[PET-OMat-S (machine-learned potential)] Pd4HfMg3 in P4/mmm, No. 123: lowest zone-center optical phonon frequency (negative if imaginary) = 55.84 cm^-1
[r²SCAN] Sc4Ir5Ga in P4/mmm: number of electrons in occupied 4p states per Ga atom = 2.3, gallium 4p band centre (filled states only, Fermi level at zero) = -4.86 eV
[r2SCAN+rVV10] AlTi4N3(0001) [P63/mmc] deposited on TlErS2(0001) [R-3m]: minimum distance across the interface d_min = 2.76 Å, interface dipole Δ = 1.56 eV
[rVV10] C18H4Cl4As4S4 in P-1, No. 2 (remark: doubtful: the cells may differ in a second way, such as a distortion that only some of them made, so their differences needn't come from the stated change): electron effective mass m* = 2.42 mₑ
[r²SCAN] CuNiHfMg in F-43m, No. 216: ε″ (interband, 0.5 eV) = 100, ε″ (interband, 0.75 eV) = 40, ε″ (interband, 1 eV) = 19, ε″ (interband, 1.25 eV) = 12, ε″ (interband, 1.5 eV) = 8.7, ε″ (interband, 2 eV) = 11
[r2SCAN + spin-orbit coupling] K3LuV2O8 in P-3m1, holes (remark: The holes are so heavy that they may hop rather than move in bands, which the calculation assumes): thermopower at 300 K for a doping level of 1e+18 cm⁻³ = 782 μV K⁻¹, thermopower at 300 K for a doping level of 1e+19 cm⁻³ = 583 μV K⁻¹, thermopower at 300 K for a doping level of 1e+20 cm⁻³ = 385 μV K⁻¹, thermopower at 300 K for a doping level of 1e+21 cm⁻³ = 189 μV K⁻¹
[r2SCAN+rVV10 with HSE06 band edges] AlHg2AgTe4 in I-42m, No. 121, Ni substitutional on Al, at the chemical potential limit most favorable to the defect: formation energy E_f of the defect with charge +3 for a Fermi level at the top of the valence band = 1.39 eV, formation energy E_f of the defect with charge +2 for a Fermi level at the top of the valence band = 1.16 eV, formation energy E_f of the defect with charge +1 for a Fermi level at the top of the valence band = 0.82 eV, formation energy E_f of the defect with charge 0 for a Fermi level at the top of the valence band = 0.94 eV, formation energy E_f of the defect with charge -1 for a Fermi level at the top of the valence band = 1.38 eV, formation energy E_f of the defect with charge -2 for a Fermi level at the top of the valence band = 2.57 eV
[r²SCAN] SrZn2Ga5 in Immm: formation energy from the elements = -0.22 eV/atom
[HSE06] CuYBaTe2Se in Cmcm, No. 63, Mg substitutional on Cu: donor level (+/0) above E_v = 1.24 eV, donor level (+/0) below E_c = 0.03 eV
[r²SCAN] CuRhY2 in Amm2, No. 38: real part of the dielectric function at 633 nm = -2.0, optical dielectric constant (imaginary part, 633 nm) = 17
[r²SCAN] PdZr3 in Cmcm, No. 63: formation energy from the elements = -0.34 eV/atom
[r²SCAN] GaNbZrC in P-6m2, No. 187, P-6m2 ordering, 33% unlike pairs: lattice constant a = 3.216 Å, unit-cell parameter c = 13.90 Å, volumetric mass density = 7.093 g/cc, mean distance to the closest neighbouring atom = 2.398 Å
[r2SCAN+rVV10] NbTlCs2S4 in C2/m, No. 12: number of electrons in occupied 5p states per Cs atom = 6.0, centroid of the occupied Cs 5p PDOS (E_VBM = 0) = -7.62 eV, number of electrons in occupied 6s states per Tl atom = 1.9, centroid of the occupied Tl 6s PDOS (E_VBM = 0) = -3.73 eV, number of electrons in occupied 6p states per Tl atom = 1.0, number of electrons in occupied 4d states per Nb atom = 3.9
[r²SCAN] Li2Si2O5 in Ccc2: mean atomic volume = 11.3 A^3/atom [observed: volume 11.23 Å³/atom (293 K, diffraction)]
[r²SCAN] Ho2TbRb3O6 in C2/m, No. 12: number of electrons in occupied 4p states per Rb atom = 5.9, centroid of the occupied Rb 4p PDOS (E_VBM = 0) = -9.99 eV, number of electrons in occupied 5d states per Tb atom = 1.3, centroid of the occupied Tb 5d PDOS (E_VBM = 0) = -1.62 eV, number of electrons in occupied 5d states per Ho atom = 1.3, centroid of the occupied Ho 5d PDOS (E_VBM = 0) = -1.61 eV
[OFR2] GaAlSSe2 in Cc, -4.5% biaxial strain in the (001) plane: strain energy = 34.79 meV/atom, ⟨σ_∥⟩ (tension positive) = -5.531 GPa